- monoclinic Ga2TlClF6 [Pc]: DFT-r2SCAN density 5.38 g/cm³, energy above competing phases 23 meV/atom, cohesive energy 3.97 eV/atom
- cubic Ag3RbBr4 [Pm-3m]: DFT (LDA) theoretical band gap 0.2 eV
- tetragonal cadmium manganite [I41/amd], double counting: following, kelvin: 600: PBEsol+DMFT at 600 K magnetic ions' share of the states at the poorer edge of the gap by DMFT, taken as 0 if there is no gap or a wide band sets it 65 %, mean lasting moment of the Mn atoms by DMFT 3.9 μB
- monoclinic ZrScTlS6 [C2/m]: r2SCAN+rVV10 density 4.49 g/cm³, cohesive energy 4.77 eV/atom
- rhombohedral GaScS3 [R-3m]: HSE06+D3 theoretical least direct gap 1.95 eV, density 3.35 g/cm³, energy above competing phases 49 meV/atom
- Eu(PF6)F [R3]: r2SCAN+U, with Eu²⁺ and U = 5 eV band gap with the 4f electrons by r2SCAN+U 3.50 eV
- trigonal V2LiF6 [P312], element: V: PBEsol+U+V mean U by linear response 5.92 eV, mean V to the ligands by linear response 1.36 eV, d share of the valence-band top by PBEsol+U+V 83 %
- Li2GeTeO6 [R3]: r2SCAN+rVV10 volume 10 Å³ per atom
- rhombohedral Th2EuB6C3 [R-3m]: DFT-r2SCAN (remark: the magnetic order is undecided) magnetic moment 0.0 μB per atom
- CaIr2In7 [I4/mmm]: DFT-r2SCAN mean absorption of a small sphere in water from 700 to 1350 nm 5.1 μm² per μm³, mean absorption of a small sphere in water from 400 to 700 nm 19.8 μm² per μm³
- Ba6Bi2AsN [Fm-3m]: r2SCAN+rVV10 density 5.62 g/cm³, energy above competing phases 131 meV/atom, cohesive energy 3.68 eV/atom
- zincblende mercury sulfide: DFT (LDA) bulk modulus 67 GPa; vs expt.: HgS (P3221): bulk modulus 19.4 GPa (powder, high-pressure X-ray diffraction to 20 GPa)
- rhombohedral TlNaO2 [R-3m]: MACE-MPA-0+D3(BJ) (machine-learned potential) formation energy -1.3 eV per atom
- Th2Ru3Ir3B4 [Cmmm]: DFT-r2SCAN density 14.07 g/cm³, energy above competing phases 10 meV/atom, cohesive energy 7.10 eV/atom, states at Fermi level 0.31 per eV per atom
- monoclinic Si4B2As4O17 [Cm], gap: G0W0: the Bethe-Salpeter equation (on r2SCAN's bands, from G0W0's gap) theoretical photon energy of the first bright exciton (counted from G0W0's gap) 5.32 eV
- Ba2SrTeO6 [R-3]: an optimally tuned hybrid (PBE-based, with a spin-orbit correction) theoretical excess of the least direct gap over the band gap, by the optimally tuned hybrid 0.12 eV